Calculations on monoclinic Zr$_{2}$Rh$_{3}$Zn$_{2}$ in C2/m with r²SCAN yield a field gradient Vzz (Zr) of 7.00 ×10²¹ V/m², a field gradient's asymmetry (Zr) of 0.20, a quadrupole coupling size (Zr) of 29.8 MHz, a highest NQR line (Zr) of 8.87 MHz, a field gradient Vzz (Zn) of -5.70 ×10²¹ V/m² and a field gradient's asymmetry (Zn) of 0.49.
With r²SCAN, we obtain for tetragonal SrPt$_{2}$ZnAl in I-4m2 a states at Fermi level with spin-orbit coupling of 0.38 per eV per atom.
With r²SCAN+rVV10 with HSE06 band edges, we obtain for P6/mmm VB2(10-11) on P63mc ZnS(10-10) [4H polytype] (remark: this method failed a lab check: a barrier's change between two metals on one substrate) an electron barrier of 1.90 eV and a hole barrier of 1.54 eV.
With r²SCAN, we obtain for orthorhombic NbO(AsO$_{4}$) in Pna2$_{1}$ a nearest neighbours (As–O) of 1.67 Å and a nearest neighbours (Nb–O) of 1.89 Å.
Calculations on tetragonal Mn2B in I4/mcm with PBE (remark: in its own antiferromagnetic order) yield a net moment of 0.00 μB/atom.
Calculations on the point defect Cl$_{S}$ in zincblende zinc monosulfide in F-43m with HSE06 (remark: shallow levels aren't counted) yield an only stable charge of 1 e.
Calculations on chalcopyrite silver gallium disulfide in I-42d with r²SCAN + spin-orbit coupling yield a undoped Seebeck coefficient (a, 900 K) of -675 μV/K and a undoped Seebeck coefficient (c, 900 K) of -718 μV/K.
With r²SCAN+SOC, we obtain for hexagonal Zr$_{2}$S in P6$_{3}$/mmc a density of states within about 0.2 eV of the Fermi level of 0.389 states/eV per atom.
With r²SCAN, we obtain for a (10-10)-oriented surface of hexagonal LuAgPb in P-62m (top layer Ag, then LuAgPb) a work function of 4.33 eV.
With r²SCAN, we obtain for tetragonal LaAuIn$_{2}$ in I4/mmm a width of hyperbolic range of 0.00 eV and a mean interband ε2 from 800 to 2500 nm of 60.
With r²SCAN, we obtain for the 119Sn Mössbauer spectrum of monoclinic Ca$_{2}$Cu$_{2}$Sn$_{3}$ in C2/m a mean isomer shift against CaSnO3 or SnO2 of 2.10 mm/s.
With MACE-MPA-0 (machine-learned potential), we obtain for orthorhombic TaVSn in Imma a lowest optical phonon at the zone centre (negative if imaginary) of -54.69 cm⁻¹.
With r²SCAN+U, we obtain for V2O3F in Imma a volume of 10.5 Å³/atom.
With r²SCAN+rVV10, we obtain for monoclinic Rb$_{2}$AgHg$_{2}$Cl$_{8}$ in C2/m a rms displacement along one axis at 0 K (Rb) of 0.056 Å, a rms displacement along one axis at 0 K (Ag) of 0.046 Å, a rms displacement along one axis at 0 K (Hg) of 0.048 Å and a rms displacement along one axis at 0 K (Cl) of 0.067 Å.
Calculations on orthorhombic Tl$_{2}$CuNbS$_{4}$ in Fddd with r²SCAN+rVV10 yield an energy above hull of 7 meV/atom, a cohesive energy of 4.24 eV/atom, a density of 5.68 g/cm³ and a formation energy with spin-orbit coupling of -0.706 eV/atom.
With r²SCAN, we obtain for rhombohedral Mg$_{2}$Pd$_{4}$AlSn in R-3m a volume of 15.8 Å³/atom.
With r²SCAN+U+rVV10, we obtain for CsMnCl3 in Pm-3m a nearest neighbours (Mn–Cl) of 2.55 Å and a nearest neighbours (Cs–Cl) of 3.60 Å.
Calculations on monoclinic Ag(C$_{8}$H$_{6}$ON$_{4}$S)(PF$_{6}$) in Cm with r²SCAN+rVV10 yield a quadrupole coupling size (O) of 9.92 MHz, a highest NQR line (O) of 2.97 MHz, a field gradient Vzz (S) of -18.4 ×10²¹ V/m², a field gradient's asymmetry (S) of 0.29, a quadrupole coupling size (S) of 30.9 MHz and a highest NQR line (S) of 15.7 MHz.
Calculations on BaSiAs3 in P1 with r²SCAN+rVV10 yield a nearest neighbours (Si–As) of 2.33 Å and a nearest neighbours (Ba–As) of 3.27 Å.
With r²SCAN with HSE06 band edges, we obtain for the point defect Se$_{As}$ in tetragonal CuGa$_{2}$AsSe$_{2}$ in I-4m2 (under the most favorable growth conditions for the defect) a formation energy with Fermi level in mid gap of 0.37 eV.
With WC, we obtain for trigonal gadolinium oxysulphide in P-3m1 (in the unit cell of Er$_{2}$O$_{2}$S) a net moment of 2.80 μB/atom.
Experiment gives SnSe (GeS-type orthorhombic (Phase I), Pnma) a bulk modulus of 39.8 GPa (powder, 300 K, EOS fit to synchrotron XRD P-V data). With r²SCAN+rVV10, we obtain for rhombohedral stannous selenide in R3m a gap slope with pressure of -85.7 meV/GPa, a calculated gap slope with log volume of 3.16 eV and a hydrostatic bulk modulus of 36.8 GPa.
Calculations on tetragonal Ca$_{2}$Pd$_{4}$GeP$_{3}$ in P-4m2 with r²SCAN yield a resistivity times mean free path along worst axis of 17.1 ×10⁻¹⁶ Ω m².
Calculations on amorphous Cu67Zr33 with r²SCAN (remark: a learned potential made the glass) yield a density of 7.854 g/cm³ and a formation energy of -0.066 eV/atom.
With r²SCAN, we obtain for rhombohedral InNbF$_{6}$ in R-3 an energy of formation of -3.00 eV/atom.
With r²SCAN+U, we obtain for Ce3NbO7 in Cmcm a mean electron mass of 1.40 m_e.
With PBEsol, we obtain for tetragonal MgRu$_{2}$Al$_{2}$ in I4/mmm a volume of 14.3 Å³/atom.
Calculations on trigonal Pd$_{2}$AuSn$_{2}$ in P-3m1 with r²SCAN yield a permittivity at 633 nm (ε1) of -9.0 and a permittivity at 633 nm (ε2) of 19.
Calculations on monoclinic Te$_{2}$O$_{5}$(001) covered by hexagonal Re(0001) with r²SCAN+rVV10 yield a shortest distance across of 1.98 Å and an interface dipole of -0.466 eV.
Calculations on FeP3O9 in Cc with r²SCAN+U yield a Neel temperature of 8.3 K, a mean field temperature of 14 K, a Curie Weiss temperature of -16 K, a magnon bandwidth of 1.7 meV, a fastest magnon speed of 0.98 km/s and a slowest magnon speed of 0.33 km/s.
Calculations on SrPtAl2 in Cmcm with r²SCAN yield a states at the Fermi level of 0.45 per eV per atom.
Calculations on BaTiCuAs2 in I-4m2 with r²SCAN yield a reflectance (450 nm) of 38 %, a reflectance (550 nm) of 36 %, a reflectance (633 nm) of 32 % and a reflectance (650 nm) of 32 %.